Calculated properties

TaTlBr6 [F-43m] by DFT-HSE06 -> calculated direct band gap 2.62 eV
TaHfN2 [P-6m2] by DFT-PBEsol -> density of states N(E) averaged over approximately E_F ± 0.2 eV 0.320 states/eV per atom, ħω_p (directional average) 4.531 eV, Drude plasma frequency for light polarized in the basal plane 3.688 eV, free-carrier plasma energy in the c direction 5.864 eV, direction-averaged ρλ 13.01 10⁻¹⁶ Ω m², bulk resistivity × MFP, basal plane 19.20 10⁻¹⁶ Ω m²
SnSb2Se2Te2 [R3m], atomically thin sheet, thickness 1 layer by SevenNet-l3i5+D3(BJ) (machine-learned potential) -> energy of cleavage 0.45 J m-2
HfMo3N4 [P-6m2] by DFT-r2SCAN -> formation energy -0.60 eV atom⁻¹
Cr2Li3O5 [C2/m] by r2SCAN+U -> ρ 3.98 g/cm^3, E_hull (compound itself excluded from the hull) 18 meV/atom, density of states at the Fermi energy 0.10 per eV per atom
BeAs [P21/m], temperature: 300 by Boltzmann equation in PET-MAD, on a structure that the potential relaxed and DFT didn't -> off-diagonal share of the lattice thermal conductivity at 300 K in an MLIP-based BTE calculation 0.0 %, proportion of heat-carrying phonon scattering due to 4-phonon interactions at 300 K (Peierls-Boltzmann equation, machine-learning force field) 9 %, phonon mean free path at 50% cumulative lattice thermal conductivity at 300 K (BTE, machine-learning potential) 66.4 nm
AuCaP [P6_3/mmc] by DFT-PBEsol -> volume per atom 20.2 A^3/atom; vs measured: volume 20.47 Å³/atom (diffraction)
YScN2 [R3m] by DFT-PBEsol -> elastic stiffness coefficient c33 218.1 GPa, elastic stiffness coefficient c44 24.93 GPa, Poisson's ratio (Voigt–Reuss–Hill average) 0.383, longitudinal sound velocity v_l (polycrystalline) 6.451 km s⁻¹, isotropic aggregate V_S 2.810 km s⁻¹, Debye characteristic temperature from elastic data 375.1 K
SrMgSi [Pnma], gap: HSE06, wavelength: 589, thickness: 500 by r2SCAN with independent particles and HSE06's gap, at long wavelengths -> zero-frequency IPA refractive index n(0) 3.97, Δn(ω→0) in the IPA 0.296
Ni2In-type GaPtMn, double counting: fixed, kelvin: 600 by PBEsol+DMFT at 600 K with a fixed double counting, paramagnetic -> gap in the paramagnetic DMFT spectral function 0.0 eV, maximum single-axis long-lived local moment of the paramagnetic phase from DMFT 3.7 Bohr magnetons, maximum DMFT instantaneous local moment √⟨m_z²⟩ 3.86 Bohr magnetons
LiC3 [P6/mmm] by DFT-r2SCAN -> total magnetic moment per atom 0.00 μB per atom
B2 ZnCu, (111) plane strained biaxially by -1% by MACE-MPA-0 (machine-learned potential) -> E_strained − E_unstrained 2.088 meV/atom, half-trace of the in-plane stress tensor (compression negative) -2.620 GPa
α-elemental magnesium by DFT-PBEsol (remark: doubtful) -> density of states N(E) averaged over approximately E_F ± 0.4 eV 0.372 states/eV per atom
SnCs2Sb2 [Ibam] by DFT-r2SCAN -> total magnetic moment per atom 0.00 μB per atom
AuLiS [Fddd] by HSE06+D3 -> formation energy -0.78 eV atom⁻¹
TiZrN2 [P-6m2] by DFT-r2SCAN -> lowest ω_opt(Γ) (< 0 if imaginary) 205.2 cm-1, ρ_ph(300 K) in the ab plane 31.13 μΩ-cm, phonon-limited resistivity along the c axis at 300 K 12.30 μΩ-cm, λ_e-ph 0.388, average distance an electron travels between collisions at 300 K 7.859 nm
Lu5Ca3As4 [R-3m] by a learned potential, which relaxed it where DFT didn't -> V (MLIP-relaxed) 28.85 A^3/atom, ΔE_f (MLIP-only relaxation) -1.056 eV atom⁻¹, energy above the convex hull after relaxation with a machine-learned potential alone 68 meV/atom
Mn3NaO4 [I-4] by r2SCAN+U -> maximum local magnetic moment 3.99 Bohr magnetons, magnetization 0.00 T
AlTlO2 [I-42d] by r2SCAN+rVV10 -> formation energy -2.35 eV atom⁻¹
Y2WO6 (yttrium oxytungstate) [P2_12_12_1] by r2SCAN+rVV10 -> formation energy -3.35 eV atom⁻¹; vs measured: Y2WO6 (P2/c): formation enthalpy -2929 kJ/mol
LiKS [P4/nmm] by DFT-PBEsol -> compression modulus 31 GPa
GaN: GaN with 1 Mg, 2 O and 1 H added, and 1 N removed, in charge state −2, structure 14b570 by DFT-r2SCAN -> ΔE vs. initial structure -1.04 eV
Zn4Y3CsSe2 [R-3m] by DFT-r2SCAN -> rms group velocity of electrons at the Fermi energy 3.50 10⁵ m/s, ω_p,mid/ω_p,min 7.5
CrVO3 [Ibca] by r2SCAN+U -> ρ 4.91 g/cm^3, E_hull (compound itself excluded from the hull) 23 meV/atom